Simulation summary

When hexagonal TaS2 (tantalum disulphide) (P6_3/mmc, #194) is calculated with r2SCAN+rVV10, the volume dependence of the magnetic moment, ∂ln m/∂ln V is 0.69 and the bulk modulus is 29.1 GPa.
Measurements on EuRhGe3 (I4mm) find a bulk modulus of 73 GPa (powder, synchrotron XRD in helium). We ran r2SCAN on tetragonal EuRhGe3 (I4mm, #107) and found that its volume dependence of the magnetic moment, ∂ln m/∂ln V is 0.05 and its bulk modulus is 95.8 GPa.